Compound  Space group  Functional  Result  experiment
Rb4RuH6  R-3c  r2SCAN shifted to the HSE06 gap  refractive index at long wavelengths 1.83; electronic permittivity 3.34; refractive index at 589 nm 1.94; birefringence at long wavelengths 0.008; birefringence at 589 nm 0.011; onset of direct absorption at 1 per μm 2.34 eV  -
Li3Mg5PbSb3  R3m  r2SCAN shifted to the HSE06 gap with spin–orbit coupling  refractive index at long wavelengths 3.21; electronic permittivity 10.3; refractive index at 589 nm 3.94; birefringence at long wavelengths 0.105; birefringence at 589 nm 0.096; onset of direct absorption at 1 per μm 1.16 eV  -
AuGaI4  I-4  r2SCAN+rVV10 shifted to the HSE06 gap  refractive index at long wavelengths 2.27; electronic permittivity 5.14; refractive index at 589 nm 2.42; birefringence at long wavelengths 0.002; birefringence at 589 nm 0.016; Abbe number 9.5  -
Am2Cl8Cs5IS4  Immm  r2SCAN+rVV10 shifted to the HSE06 gap  refractive index at long wavelengths 2.17; electronic permittivity 4.71; refractive index at 589 nm 1.69; birefringence at long wavelengths 0.311; birefringence at 589 nm 0.539; onset of direct absorption at 1 per μm 0.95 eV  -
Br3O10Se2Y5  C2/m  r2SCAN shifted to the HSE06 gap  refractive index at long wavelengths 1.96; electronic permittivity 3.83; refractive index at 589 nm 2.00; birefringence at long wavelengths 0.091; birefringence at 589 nm 0.098; Abbe number 34  -
FrO8P2Ta  C2/m  r2SCAN shifted to the HSE06 gap  refractive index at long wavelengths 1.67; electronic permittivity 2.80; refractive index at 589 nm 1.70; birefringence at long wavelengths 0.018; birefringence at 589 nm 0.020; Abbe number 38  -
C6H8AgBF4N4  P-1  r2SCAN+rVV10 shifted to the HSE06 gap  refractive index at long wavelengths 1.64; electronic permittivity 2.70; refractive index at 589 nm 1.67; birefringence at long wavelengths 0.146; birefringence at 589 nm 0.158; Abbe number 37  -
Au3ClLa4O4  Amm2  r2SCAN shifted to the HSE06 gap  refractive index at long wavelengths 2.93; electronic permittivity 8.59; refractive index at 589 nm 4.64; birefringence at long wavelengths 0.335; birefringence at 589 nm 2.279; onset of direct absorption at 1 per μm 2.05 eV  -
K6O23U5V2  P2_1/c  r2SCAN shifted to the HSE06 gap  refractive index at long wavelengths 1.89; electronic permittivity 3.56; refractive index at 589 nm 1.94; birefringence at long wavelengths 0.085; birefringence at 589 nm 0.089; Abbe number 23  -
GaKNpO5  C2/c  r2SCAN shifted to the HSE06 gap  refractive index at long wavelengths 1.96; electronic permittivity 3.83; refractive index at 589 nm 2.02; birefringence at long wavelengths 0.036; birefringence at 589 nm 0.041; Abbe number 22  -
CrN5Sr6  P6_3/mcm  r2SCAN shifted to the HSE06 gap  refractive index at long wavelengths 2.40; electronic permittivity 5.75; refractive index at 589 nm 2.97; birefringence at long wavelengths 0.165; birefringence at 589 nm 1.787; onset of direct absorption at 1 per μm 1.49 eV  -
F4MgSr  I4_1/a  r2SCAN shifted to the HSE06 gap  refractive index at long wavelengths 1.42; electronic permittivity 2.00; refractive index at 589 nm 1.42; birefringence at long wavelengths 0.002; birefringence at 589 nm 0.002; Abbe number 110  -
Ga7Te10  R32  r2SCAN+rVV10 shifted to the HSE06 gap  refractive index at long wavelengths 3.00; electronic permittivity 8.98; refractive index at 589 nm 3.50; birefringence at long wavelengths 0.030; birefringence at 589 nm 0.178; onset of direct absorption at 1 per μm 1.65 eV  -
monoclinic O8P2Pb3  C2/c  r2SCAN+rVV10 shifted to the HSE06 gap  refractive index at long wavelengths 2.02; electronic permittivity 4.09; refractive index at 589 nm 2.07; birefringence at long wavelengths 0.031; birefringence at 589 nm 0.036; Abbe number 33  refractive index = 1.97
C18H12N6  P-1  r2SCAN+rVV10 shifted to the HSE06 gap  refractive index at long wavelengths 1.88; electronic permittivity 3.53; refractive index at 589 nm 1.95; birefringence at long wavelengths 0.461; birefringence at 589 nm 0.522; Abbe number 18  -
CsMnCl4  C2/m  r2SCAN+U+rVV10 shifted to the HSE06 gap  refractive index at long wavelengths 1.85; electronic permittivity 3.41; refractive index at 589 nm 2.03; birefringence at long wavelengths 0.273; birefringence at 589 nm 0.530; onset of direct absorption at 1 per μm 2.30 eV  -
Ba4H10Sr  R-3m  r2SCAN shifted to the HSE06 gap  refractive index at long wavelengths 1.81; electronic permittivity 3.27; refractive index at 589 nm 1.88; birefringence at long wavelengths 0.002; birefringence at 589 nm 0.002; onset of direct absorption at 1 per μm 3.17 eV  -
CdZnTe2  R3m  r2SCAN shifted to the HSE06 gap with spin–orbit coupling  refractive index at long wavelengths 2.72; electronic permittivity 7.40; refractive index at 589 nm 3.02; birefringence at long wavelengths 0.024; birefringence at 589 nm 0.069; onset of direct absorption at 1 per μm 1.56 eV  -
Na2Se2  P-62m  r2SCAN+rVV10 shifted to the HSE06 gap  refractive index at long wavelengths 2.16; electronic permittivity 4.66; refractive index at 589 nm 2.31; birefringence at long wavelengths 0.810; birefringence at 589 nm 1.072; onset of direct absorption at 1 per μm 3.58 eV  -
C13H13CuKN2O3S  P-1  r2SCAN+rVV10 shifted to the HSE06 gap  refractive index at long wavelengths 1.78; electronic permittivity 3.18; refractive index at 589 nm 1.83; birefringence at long wavelengths 0.419; birefringence at 589 nm 0.477; Abbe number 20  -
Ca3UO6  R-3  r2SCAN shifted to the HSE06 gap  refractive index at long wavelengths 1.87; electronic permittivity 3.51; refractive index at 589 nm 1.91; birefringence at long wavelengths 0.016; birefringence at 589 nm 0.018; Abbe number 34  -
RbNpSbO6  Imma  r2SCAN shifted to the HSE06 gap  refractive index at long wavelengths 1.97; electronic permittivity 3.87; refractive index at 589 nm 2.04; birefringence at long wavelengths 0.026; birefringence at 589 nm 0.042; Abbe number 18  -
F3Lu  P-3m1  r2SCAN shifted to the HSE06 gap  refractive index at long wavelengths 1.51; electronic permittivity 2.28; refractive index at 589 nm 1.52; birefringence at long wavelengths 0.009; birefringence at 589 nm 0.009; Abbe number 110  F3Lu (Pnma): refractive index = 1.525 (at 589 nm, only one index listed), electronic permittivity = 2.529 (along a, 295 K, polarized infrared reflectance)
Ba2Pb  Pnma  r2SCAN shifted to the HSE06 gap with spin–orbit coupling  refractive index at long wavelengths 4.39; electronic permittivity 19.3; refractive index at 589 nm 3.20; birefringence at long wavelengths 0.298; birefringence at 589 nm 0.277; onset of direct absorption at 1 per μm 0.33 eV  -
CrMn2Si6  C222  r2SCAN shifted to the HSE06 gap  refractive index at long wavelengths 6.62; electronic permittivity 43.8; refractive index at 589 nm 4.35; birefringence at long wavelengths 0.956; birefringence at 589 nm 0.707; onset of direct absorption at 1 per μm 0.33 eV  -
K2Li2SnTe4  Fmm2  r2SCAN+rVV10 shifted to the HSE06 gap  refractive index at long wavelengths 2.49; electronic permittivity 6.18; refractive index at 589 nm 2.84; birefringence at long wavelengths 0.214; birefringence at 589 nm 0.313; onset of direct absorption at 1 per μm 2.35 eV  -
AgBa2CuSb2  P-6m2  r2SCAN+rVV10 shifted to the HSE06 gap  refractive index at long wavelengths 3.48; electronic permittivity 12.1; refractive index at 589 nm 4.63; birefringence at long wavelengths 0.648; birefringence at 589 nm 0.523; onset of direct absorption at 1 per μm 1.17 eV  -
Ag2Cl6Pu  P2_1/c  r2SCAN+rVV10 shifted to the HSE06 gap  refractive index at long wavelengths 2.16; electronic permittivity 4.66; refractive index at 589 nm 1.93; birefringence at long wavelengths 0.143; birefringence at 589 nm 0.215; onset of direct absorption at 1 per μm 1.46 eV  -
LaAgI4  C2/m  r2SCAN+rVV10 shifted to the HSE06 gap  refractive index at long wavelengths 2.17; electronic permittivity 4.70; refractive index at 589 nm 2.28; birefringence at long wavelengths 0.061; birefringence at 589 nm 0.085; onset of direct absorption at 1 per μm 3.24 eV  -
Na2PaTe3  C2/m  r2SCAN+rVV10 shifted to the HSE06 gap  refractive index at long wavelengths 2.40; electronic permittivity 5.76; refractive index at 589 nm 2.56; birefringence at long wavelengths 0.110; birefringence at 589 nm 0.147; onset of direct absorption at 1 per μm 2.36 eV  -
KNiO4P  Pna2_1  r2SCAN+U shifted to the HSE06 gap  refractive index at long wavelengths 1.62; electronic permittivity 2.61; refractive index at 589 nm 1.63; birefringence at long wavelengths 0.031; birefringence at 589 nm 0.035; Abbe number 52  -
Cs3NpO6Sr2  C2/m  r2SCAN shifted to the HSE06 gap  refractive index at long wavelengths 1.85; electronic permittivity 3.43; refractive index at 589 nm 1.88; birefringence at long wavelengths 0.039; birefringence at 589 nm 0.039; Abbe number 36  -